Simulation summary

compound  symmetry  system  functional  remark  result  measured
Ga4PtRh3Sr2  P-4m2  -  r²SCAN  -  electrons per atom (filled shells, Rh 4d) 8.5; band centre from the Fermi level (filled shells, Rh 4d) -2.35 eV; electrons per atom (filled shells, Pt 5d) 9.1; band centre from the Fermi level (filled shells, Pt 5d) -3.60 eV; electrons per atom (filled shells, Ga 4s) 1.3; band centre from the Fermi level (filled shells, Ga 4s) -6.75 eV  -
W2Ni3Pt4  C2/m  -  r²SCAN  -  shear modulus 118 GPa; Young's modulus 311 GPa; Poisson ratio 0.32; density 17.8 g/cm³; hydrostatic bulk modulus 285 GPa; universal anisotropy index 0.74  -
SnMgAsP  Cc  -  r²SCAN  -  refractive indices for light polarised (at θ = 87° from z and φ = 0° from x) 2.931; refractive indices for light polarised (along b) 2.935; refractive indices for light polarised (at θ = 3° from z and φ = 180° from x) 3.044  -
CuAu(101) in contact with BeO(10−10)  -  -  r2SCAN+rVV10  this method failed a lab check: a work of adhesion's change between two substrates  work of separation 0.56 J/m²; work of adhesion (at most twice the metal's surface energy) 0.56 J/m²; contact angle 127 degrees  -
Pt8Ba2P  Amm2  -  r²SCAN  metallic, and in good metals electrons carry most of the heat  bulk over shear modulus 2.58; longitudinal sound speed 3.88 km/s; transverse sound speed 1.96 km/s; mean sound speed 2.20 km/s; Debye temperature 243 K; minimum lattice thermal conductivity 0.60 W/(m K)  -
InSn2Bi  Fm-3m  -  r2SCAN+rVV10  -  states at the Fermi level per eV per atom of its element (In 5s) 0.16; states at the Fermi level per eV per atom of its element (In 5p) 0.52; states at the Fermi level per eV per atom of its element (Sn 5s) 0.11; states at the Fermi level per eV per atom of its element (Sn 5p) 0.61; states at the Fermi level per eV per atom of its element (Bi 6s) 0.055; states at the Fermi level per eV per atom of its element (Bi 6p) 0.58  -
Ag2In2SiSe6  Cc  -  r2SCAN+SOC  The undoped crystal's own electrons and holes change the coefficient by 10 μV/K or more up to 10¹⁸ per cm³ at 900 K, and the second set's often at heavier doping and lower temperature too. Those values hang on the gap, and on giving electrons and holes the same relaxation time. r2SCAN usually makes a gap too narrow. HSE06 gives these bands a gap of 1.41 eV  undoped conductivity over relaxation time (best conducting, 600 K) 0.00093 ×10¹⁸ per Ω m s; undoped conductivity over relaxation time (best conducting, 900 K) 0.031 ×10¹⁸ per Ω m s; undoped conductivity over relaxation time (second, 600 K) 0.00083 ×10¹⁸ per Ω m s; undoped conductivity over relaxation time (second, 900 K) 0.029 ×10¹⁸ per Ω m s; undoped conductivity over relaxation time (third, 600 K) 0.00082 ×10¹⁸ per Ω m s; undoped conductivity over relaxation time (third, 900 K) 0.028 ×10¹⁸ per Ω m s  -
Al5AuS8  F-43m  at 300 K  r²SCAN  -  cubic forces at classical thermal displacements percent of harmonic 16; four phonon percent of heat carrying phonons scattering 11; tunnelling percent of conductivity 17  -
ZnBaB2O5  C2  at 300 K  r²SCAN  -  lattice thermal conductivity (a) 4.3 W/(m K); lattice thermal conductivity (b) 2.6 W/(m K); lattice thermal conductivity (c) 2.2 W/(m K)  -
Pt4RuNi5  P4/mmm  -  r²SCAN  -  colour CIELAB (L*) 88; colour CIELAB (a*) 1; colour CIELAB (b*) 3; colour CIELAB (C*) 3  -
KCs2As  P63/mmc  -  r2SCAN+rVV10 shifted to the HSE06 gap  -  calculated onset above band gap 0.40 eV; onset of direct absorption at 10 per μm 1.62 eV; direct absorption at 589 nm 54 per μm; efficiency of an ideal solar cell 0.5 μm thick by direct absorption 15.9 %  -
Zn3Os  P63/mmc  -  r²SCAN  -  density 11.83 g/cm³; cohesive energy 3.04 eV/atom; states at Fermi level 0.351 per eV per atom  -
ReSbO5  I-4  -  r²SCAN  -  density 4.93 g/cm³; energy above competing phases 93 meV/atom; cohesive energy 5.03 eV/atom  -
NH4LiPO3F  P21/c  -  r2SCAN+rVV10  -  bulk modulus 47 GPa  -
SrLaCuSe3  Cmcm  -  r2SCAN+rVV10  -  electron mass (along a) 0.43 m_e; electron mass (along b) 1.1 m_e; electron mass (along c) 1.1 m_e  -
Cs4As3  Cmcm  -  r2SCAN+rVV10  -  calculated least direct gap 0.43 eV  -
AlCd3Pd4  I4/mmm  -  r2SCAN+SOC  -  calculated band gap 0.00 eV  -
PdCo  P-6m2  cobalt-site aluminum (next to 9 Co and 3 Pd), 25% Al  PBEsol+DMFT  -  largest lasting moment of a d shell in the paramagnet 1.817 μB; largest instantaneous moment of a d shell 1.974 μB  -
OsCrCsO6  P312  189Os Mössbauer effect  r²SCAN  -  isomer shift against a source of ¹⁸⁹Ir (Os) -2.10 mm/s  -
FeHfGe  Pnma  -  r²SCAN  -  Curie temperature 679 K; mean field temperature 982 K; Curie Weiss temperature 982 K; magnon bandwidth 395 meV  -
Ga5PtPdSr  Imm2  -  r²SCAN  -  states at the Fermi level 0.26 per eV per atom  -
Ti4Fe3Rh  P4/mmm  -  r²SCAN  -  site moments (Rh) 0.11 μB  -
Pt9Ti2Ge  P4/mmm  -  r²SCAN  -  plasma frequency 2.03 eV; rms Fermi velocity 2.89 ×10⁵ m/s; resistivity times mean free path 36.2 ×10⁻¹⁶ Ω m²; lowest plasma frequency 1.78 eV; highest plasma frequency 2.15 eV; resistivity times mean free path along best axis 32.4 ×10⁻¹⁶ Ω m²  -
antifluorite ReK2Cl6  -  -  r2SCAN+rVV10  has imaginary modes; without LO-TO splitting  highest zone-center phonon 359 cm-1  highest zone-centre phonon = 359 cm⁻¹ (cubic, powder, Raman and INS)